Calculated properties

Calculations on LiNpRh2 [P4/mmm] with r²SCAN yield a sizes of spin moments (with spin-orbit coupling, Np) of 2.64 μB.

Calculations on the (10$\bar{1}$1) surface of rhombohedral RhBa$_4$O$_6$ [No. 167] (top layer half a plane of Ba, then 2 O and, on the other side, top layer half a plane of Ba, then O) with r²SCAN (remark: The ionisation energy lies outside the usual range, so it may be wrong) yield a mean surface energy of 0.95 J/m² and a mean tensile surface stress averaged over directions of 0.1 N/m.

With PBEsol, we obtain for orthorhombic U$_3$O$_8$ [No. 65] (starting from the C222 structure) a volume of 14.9 Å³ per atom. Experimentally, U3O8 (C222) has a volume of 15.08 Å³/atom (diffraction).

With r²SCAN, we obtain for tetragonal PtCo$_2$Ti$_2$ [No. 127] a nearest neighbours (Co–Co) of 2.31 Å, a nearest neighbours (Ti–Co) of 2.41 Å and a nearest neighbours (Co–Pt) of 2.69 Å.

With PBEsol, we obtain for monoclinic MgBa$_5$S$_6$ [No. 12] a transverse speed of sound in a polycrystal of 2.368 km/s and an elastic Debye temperature of 254.8 K.

With PET-OMAD-S (machine-learned potential), we obtain for trigonal AlGaInP$_3$ [No. 156] (+1% (0001) biaxial strain) a mean lattice thermal conductivity at 300 K of 29.64 W/(m K), a lattice thermal conductivity across the c axis at 300 K of 34.14 W/(m K), a lattice thermal conductivity along the c axis at 300 K of 20.63 W/(m K) and a mean lattice thermal conductivity at 300 K with a single isotope of each element of 30.05 W/(m K).

Calculations on cubic Ni$_3$Co$_5$ [No. 229] with r²SCAN yield a largest atomic moment of 2.08 μB, a magnetisation of 1.58 T, a size of the spin polarisation at Fermi level of 72 % and a lead of parallel spins over the best other order of 104 meV per magnetic atom.

Calculations on tetragonal Bi$_4$Y$_2$Nd$_4$Sr$_2$O$_6$Te [No. 139] with r²SCAN yield a formation energy of -2.54 eV per atom.

With r²SCAN, we obtain for SrCa2Rh [Cmcm] an electrons per atom (filled shells, Rh 4d) of 9.1 and a band centre from the Fermi level (filled shells, Rh 4d) of -1.68 eV.

With r2SCAN+rVV10, we obtain for amorphous silver-germanium-tellurium (13 at.% Ag, 16 at.% Ge and 71 at.% Te) (remark: a learned potential made the glass) a density of 6.090 g/cm³, a Young's modulus of 28.492 GPa, a mean coordination of 3.277, a mean bond length of 2.803 Å and a formation energy of 0.054 eV/atom.

With r2SCAN+SOC, we obtain for Fe2AlSi [Fm-3m] an orbital moments (spins along a, Fe) of 0.013 μB.

With r²SCAN, we obtain for rhombohedral Ir$_6$Ta$_7$ [No. 166] a colour CIELAB (L*) of 79, a colour CIELAB (a*) of 0.00, a colour CIELAB (b*) of 1 and a colour CIELAB (C*) of 1.

Calculations on orthorhombic Sr$_5$Ge$_2$Te$_2$ [No. 64] with r2SCAN+rVV10 shifted to the HSE06 gap yield a calculated onset above band gap of 0.03 eV, an onset of direct absorption at 10 per μm of 1.77 eV, a direct absorption at 589 nm of 17 per μm and an efficiency of an ideal solar cell 0.5 μm thick by direct absorption of 32.3 %.

Calculations on monoclinic CrPdS$_4$ [No. 10] with PBEsol+DMFT yield a largest lasting moment of a d shell in the paramagnet of 2.771 μB and a largest instantaneous moment of a d shell of 3.088 μB.

Calculations on monoclinic BaCaVO$_9$P$_2$ [No. 14] with r2SCAN+U yield a bulk modulus of 86 GPa.

Calculations on Y2HfSi2 [P4/mbm] with r²SCAN yield a formation energy of -0.72 eV per atom.

Calculations on hole-type charge carriers in α-CaGe$_2$ with r2SCAN+SOC (remark: The undoped crystal's own electrons and holes change the coefficient by 10 μV/K or more up to 10²⁰ per cm³ at 300 K, up to 10²⁰ at 600 K and up to 10²⁰ at 900 K, and the second set's often at heavier doping and lower temperature too. Those values, of which some even have their sign reversed, hang on the overlap, and on giving electrons and holes the same relaxation time. r2SCAN can close a real gap. HSE06 gives these bands no gap) yield a Seebeck coefficient at 300 K (doping 1e+18 per cm³) of -42 μV/K, a Seebeck coefficient at 300 K (doping 1e+19 per cm³) of -42 μV/K and a Seebeck coefficient at 300 K (doping 1e+20 per cm³) of -37 μV/K.

Calculations on orthorhombic Ga$_{10}$NiPr$_3$ [No. 47] with r²SCAN yield a phonon-limited resistivity at 300 K of 36.0 μΩ cm.

Calculations on hole-type charge carriers in orthorhombic MgCa$_2$As$_2$ [No. 36] with r2SCAN+SOC yield a Seebeck coefficient at 900 K (doping 1e+18 per cm³) of 672 μV/K, a Seebeck coefficient at 900 K (doping 1e+19 per cm³) of 475 μV/K, a Seebeck coefficient at 900 K (doping 1e+20 per cm³) of 284 μV/K and a Seebeck coefficient at 900 K (doping 1e+21 per cm³) of 128 μV/K.

Calculations on Ni2In-type CaH2 [P63/mmc] with r2SCAN+SOC yield a undoped Seebeck coefficient (600 K) of 296 μV/K and a undoped Seebeck coefficient (900 K) of 186 μV/K.

Calculations on tetragonal Hf$_5$Ba$_6$S$_{16}$ [No. 139] with r2SCAN+rVV10 yield a bulk modulus of 76 GPa.

Calculations on the (110) surface of orthorhombic Ta$_2$Sr$_2$O$_7$ [No. 63] (top layer half a plane of O, then Ta, 2 O, Ta, 2 O and Sr, from the bulk band edges) with HSE06 yield a surface ionization energy of 6.82 eV.

Calculations on orthorhombic K$_2$BiI$_5$O$_{15}$ [No. 39] with r²SCAN yield a field gradient Vzz (Bi) of -8.71 ×10²¹ V/m², a field gradient's asymmetry (Bi) of 0.64, a quadrupole coupling size (Bi) of 88.9 MHz and a highest NQR line (Bi) of 14.3 MHz.

Calculations on orthorhombic Bi$_3$CuBa [No. 31] with r2SCAN+rVV10 yield a states at the Fermi level per eV per atom of its element (Ba 5d) of 0.31, a states at the Fermi level per eV per atom of its element (Cu 3d) of 0.13, a states at the Fermi level per eV per atom of its element (Bi 6s) of 0.040 and a states at the Fermi level per eV per atom of its element (Bi 6p) of 0.58.